Calculated properties

[GGA-PBE] AgIn5Se8 (P-42m): computed electronic band gap = 0.2 eV; vs expt.: band gap 1.1 eV (polycrystal, UV-vis absorption edge)
[HSE] NaBF4 (No. 215): computed electronic band gap = 9.9 eV
[GFN1-xTB (tight binding)] Nb: volume per atom = 19 Å³/atom; vs expt.: volume 17.98 Å³/atom (diffraction)
[PBEsol, Reuss's bound at 300 K] YbCdGe (No. 189): PBEsol Reuss bulk modulus KR at 300 K = 59 GPa
[GGA-PBE] Y2ScVO6 (No. 14): formation enthalpy = -3.2 eV atom⁻¹
[r²SCAN] CaAuH (No. 194): volumetric mass density = 7.01 g cm⁻³, formation energy with respect to competing phases = 252 meV/atom, cohesive energy per atom = 3.08 eV atom⁻¹
[GGA-PBEsol] ordered Sc0.75Al0.25N (No. 139), under biaxial strain of +1% in the (001) plane, other dimensions fixed: average nearest-neighbor distance ⟨dNN⟩ = 2.148 Å, shortest bond length from N to its first coordination sphere = 2.089 Å, largest N–ligand distance in the first coordination shell = 2.258 Å
[r²SCAN] SiICl (C2/m): volume per atom = 35 Å³/atom
[r2SCAN+rVV10] CsNaTe (No. 62): ground-state exciton binding energy including lattice screening = 0.0830 eV, radius of the lowest excitonic state with phonon screening = 13.0 Å, upper phonon energy cutoff capturing nine-tenths of the lattice contribution to screening = 21 meV, relative reduction in the lowest exciton's binding energy due to phonon screening = 41 %, ratio of direct exciton binding energy to highest polar phonon energy = 3.96
[r2SCAN, for the best-conducting or the mean polarisation] NaPd3SnSi (No. 44): lowest plasmon resonance energy (max-conductivity or avg. polarization) = 13.23 eV
[GGA-PBEsol] TiSiO4 (Pmc21): volume per atom = 19 Å³/atom
[r²SCAN] YGaGe (No. 156): net spin moment = 0.0 Bohr magnetons per atom